[r²SCANh] MgIn₂GeN₄ (space group Pc, no. 7) (remark: without LO-TO splitting): highest phonon wavenumber at q = 0 (without LO–TO splitting) = 733 cm⁻¹
[r2SCAN] BaMgSbF (space group P4/nmm, no. 129) (remark: without LO-TO splitting): highest phonon wavenumber at q = 0 (without LO–TO splitting) = 290 cm⁻¹
[CHGNet 0.3.0 (machine-learned potential)] InTe (space group Fm3̄m, no. 225), -3% strain along the [111] axis, no transverse cell relaxation (remark: without LO-TO splitting): highest phonon wavenumber at q = 0 (without LO–TO splitting) = 22 cm⁻¹
[SevenNet-0 (machine-learned potential)] Sc₃CoPt₂ (space group P4/mmm, no. 123) (remark: without LO-TO splitting): highest phonon wavenumber at q = 0 (without LO–TO splitting) = 171 cm⁻¹
[HSE06+D3(BJ)] dehydroxylated pyrophyllite (Al₂Si₄O₁₁), under biaxial strain of +0.75% in the (001) plane (remark: without LO-TO splitting): highest phonon wavenumber at q = 0 (without LO–TO splitting) = 1144 cm⁻¹
[HSE06] BiTe (space group Fm3̄m, no. 225) (remark: without LO-TO splitting): highest phonon wavenumber at q = 0 (without LO–TO splitting) = 93 cm⁻¹; vs measured: BiTe (P-3m1): highest zone-centre phonon = 128 cm⁻¹ (film, Raman at room temperature)
[HSE06] IrPt (space group Pm-3m) (remark: without LO-TO splitting): highest phonon wavenumber at q = 0 (without LO–TO splitting) = 144 cm⁻¹
[PBEsol] MgCu₂SiS₄ (space group Pmn2₁, no. 31), under biaxial strain of +1% in the (001) plane (remark: without LO-TO splitting): highest phonon wavenumber at q = 0 (without LO–TO splitting) = 503 cm⁻¹